DFT results

Within r2SCAN+rVV10, Cd4BeSe5 in I-4 is found to have a percent change of axes for 1 percent of volume (a) of 0.35 and a percent change of axes for 1 percent of volume (c) of 0.29.

Within r2SCAN, KLiCdO2 in C2/m is found to have a calculated band gap of 1.69 eV.

Within r2SCAN, the scandium iridium oxide ScIrO4 in P21/c is found to have an energy above hull of 29 meV/atom, a cohesive energy of 5.81 eV/atom, a density of 7.46 g/cm³, a formation energy with spin-orbit coupling of -2.078 eV/atom and a cohesive energy with spin-orbit coupling of 5.70 eV/atom.

the iron molybdenum oxide FeMoO3 in R-3 (start: HSE06) was studied in G0W0@HSE06, where its band gap by G0W0 from HSE06 equals 1.30 eV, its least direct gap within one spin by G0W0 from HSE06 equals 1.35 eV, its splitting of the conduction edge between the spins by G0W0 from HSE06 equals 0.83 eV and its splitting of the valence edge between the spins by G0W0 from HSE06 equals 2.56 eV.

SnGe2O6 in C2/c was studied in r2SCANh, where its calculated least direct gap equals 4.21 eV, its calculated band gap with spin-orbit coupling equals 4.11 eV, its density equals 5.03 g/cm³ and its energy above competing phases equals 77 meV/atom.

Within HSE06, a (11-20) slab of magnesium actinium rhenium oxide MgAcReO6 in P312 (5.2 Å thick) (remark: doubtful: it includes the strain energy of another functional's geometry) is found to have a surface energy of 0.71 J/m2.

Within r2SCAN, Fe5Pt4Mn in P4/mmm is found to have a net moment of 1.99 μB/atom.

Within r2SCAN, the yttrium cobalt boride YCoB4 in Pbam is found to have a largest spin moment within a sphere of 0.94 μB and a best other order less best altermagnet of -38 meV per magnetic atom.

the lanthanum copper tin selenide La3CuSnSe7 in P63 was studied in r2SCAN and r2SCAN+rVV10, where its largest Pockels coefficient equals 1.22 pm/V, its largest n3r equals 28.1 pm/V and its largest n3r over the permittivity along the field equals 1.80 pm/V.

Within r2SCAN, β-Gd2B4O9 (remark: the magnetic order is undecided) is found to have a largest atomic moment of 6.88 μB, a magnetisation of 0.00 T and a lead of parallel spins over the best other order of -1 meV per magnetic atom.

HgLa2O2S2 in P42/nmc was studied in r2SCAN + spin-orbit coupling, where its r2SCAN gap with the coupling equals 2.01 eV.

Within r2SCAN+rVV10, the silver beryllium aluminum telluride AgBe3AlTe5 in P1 is found to have a shear modulus of 30 GPa and a Young's modulus of 76 GPa.

Eu2Te4O11 in C2/c was studied in r2SCAN, where its magnetisation equals 0.55 T.

The W_Hf-La_Hf complex in HZO in Pc (compositionally ordered alloy) was studied in PBE0, where its metastable transition level above valence band (-2/-3) equals 5.42 eV.

Within r2SCAN, SrCaSn4 in F-43m is found to have a field gradient Vzz (Sr) of 0.00 ×10²¹ V/m², a field gradient Vzz (Ca) of 0.00 ×10²¹ V/m², a field gradient Vzz (Sn) of 9.43 ×10²¹ V/m² and a field gradient's asymmetry (Sn) of 0.00.

Within r2SCAN, Sc2VO8As in I-4m2 (remark: signs depend on the cell's orientation) is found to have an electrons' part of the Pockels coefficient (r13) of -0.32 pm/V and an electrons' part of the Pockels coefficient (r51) of -0.27 pm/V.

Within r2SCAN, the rubidium niobium selenide RbNb3Se3 in P21/m (remark: the magnetic order is undecided) is found to have a largest atomic moment of 0.07 μB, a magnetisation of 0.02 T, a size of the spin polarisation at Fermi level of 45 % and a lead of parallel spins over the best other order of 2 meV per magnetic atom.

N-type conduction in orthorhombic Ca3AsN was studied in r2SCAN + spin-orbit coupling, where its Seebeck coefficient at 600 K (doping 1e+18 per cm³) equals -547 μV/K, its Seebeck coefficient at 600 K (doping 1e+19 per cm³) equals -351 μV/K, its Seebeck coefficient at 600 K (doping 1e+20 per cm³) equals -171 μV/K and its Seebeck coefficient at 600 K (doping 1e+21 per cm³) equals -53 μV/K.

Within r2SCAN, Ba2PaN3 in C2/m is found to have a nearest neighbours (Pa–N) of 2.33 Å and a nearest neighbours (Ba–N) of 2.66 Å.

Ni3Se4O15 in Cmcm was studied in r2SCAN+U+rVV10 (remark: the magnetic order is undecided), where its largest atomic moment equals 1.72 μB, its magnetisation equals 0.08 T and its lead of parallel spins over the best other order equals -8 meV per magnetic atom.

K3Na2AgF9 in C2/m was studied in r2SCAN, where its net moment equals 0.07 μB/atom.

Within revTPSS, LiBaZnF6 in P312 (remark: doubtful: it includes the strain energy of another functional's geometry) is found to have an energy of formation of -2.67 eV/atom.

Within r2SCAN+rVV10, CaTl2GeCl6 in R-3 is found to have a mean electron mass of 1.10 m_e.

Within r2SCAN+rVV10, rhombohedral Ba2PCl(01-12) on rhombohedral Al2O3(0001), fit 3 is found to have a work of separation of 1.52 J/m², a shortest distance across of 2.38 Å and an interface dipole of -1.35 eV.

CdGa2Se4 in R3 was studied in r2SCAN+rVV10, where its bulk modulus equals 34 GPa. As measured, CdGa2Se4 (I-4) has a bulk modulus of 41.5 GPa (experimental value quoted from Grzechnik et al.).

PbZrO3 in P4mm was studied in r2SCAN (remark: has imaginary modes; without LO-TO splitting), where its top optical phonon equals 556 cm-1.

Sc2Ba3O5Se in P4/mmm was studied in r2SCAN, where its field gradient Vzz (Sc) equals 6.14 ×10²¹ V/m², its field gradient's asymmetry (Sc) equals 0.00, its quadrupole coupling size (Sc) equals 32.7 MHz, its highest NQR line (Sc) equals 7.00 MHz, its field gradient Vzz (Se) equals 9.02 ×10²¹ V/m² and its field gradient's asymmetry (Se) equals 0.00.

Within r2SCAN+rVV10 shifted to the HSE06 gap, the lithium calcium ruthenium chloride Li2CaRuCl8 in P-1 is found to have a calculated onset above band gap of 0.12 eV, an onset of direct absorption at 10 per μm of 2.91 eV, a direct absorption at 589 nm of 2.4 per μm and an efficiency of an ideal solar cell 0.5 μm thick by direct absorption of 16.8 %.

The (110) surface of Ti5In2Sb in I4/mcm was studied in the study of adsorption in HSE06+D4 (starting from r2SCAN's structures), where its adsorption energy of H by HSE06+D4 equals -0.805 eV.

Within PBEsol, In2Co6CN in Fm-3m is found to have a volume of 10.9 Å³/atom.

A vacancy of O next to a vacancy of Si in HfSiO4 in I41/amd was studied in HSE06 (remark: v_O–v_Si(+2) can rearrange into a lower defect; the host may rearrange around v_O–v_Si(+2); v_O–v_Si can rearrange into a lower defect; shallow levels aren't counted), where its highest stable charge equals 2 e.

Within r2SCAN, Al on Si's site next to N on C's site in 4H-SiC in P63mc is found to have a lowest energy found relative to the nearest pair (charge 0, 3.61 Å apart) of 0.67 eV.